Simulation summary

B1 NaCl, at the r2SCAN geometry / RPA / incompressibility: 28 GPa [experiment: bulk modulus = 26.6 GPa (4.2 K)]
cubic Y2O3, calcium–calcium defect pair (Ca_{Y}–Ca_{Y}) / HSE06 / spin magnetic moment in the 0 charge state: 0 Bohr magnetons / spin magnetic moment in the -2 charge state: 0 Bohr magnetons
InS [R3m, #160], chlorine incorporated on the sulfur sublattice, Wyckoff 3a (0, 0, 0.29), at the chemical potential limit that most favors the defect / r²SCAN+rVV10 with HSE06 band edges (remark: further charges may be stable) / defect formation energy ΔH_D,q (q = +1, E_F = E_V): -0.27 eV / defect formation energy ΔH_D,q (q = -1, E_F = E_V): 2.78 eV
Rb2CoO3 [Cmce] / r²SCAN+U / maximum spin moment within an atomic sphere: 2.85 Bohr magnetons / energy of the lowest competing magnetic order relative to the lowest altermagnetic order: -0.7 meV per magnetic atom
RuPdGa2 [Fm-3m, #225] / LDA / average DOS within approximately ±0.2 eV of the Fermi level: 0.423 states/eV per atom / average band velocity magnitude at E_F: 4.994 10⁵ m/s
SrInPuO6 [P-31c, #163] / r2SCAN / electron effective mass m*: 7.80 m₀
Hf/Ga-doped Ta2O5 glass (11 cation % Hf and 8 cation % Ga) / r²SCAN+rVV10 (remark: a learned potential made the glass) / volumetric mass density: 7.568 g cm⁻³ / E-modulus: 102.640 GPa / mean number of nearest neighbours around a cation: 5.663 / mean bond length: 1.970 angstrom / ΔE_f: -3.030 eV atom⁻¹
Cu2CdSnS2Se2 [C2, #5] / r2SCAN / volume per atom: 23 Å^3/atom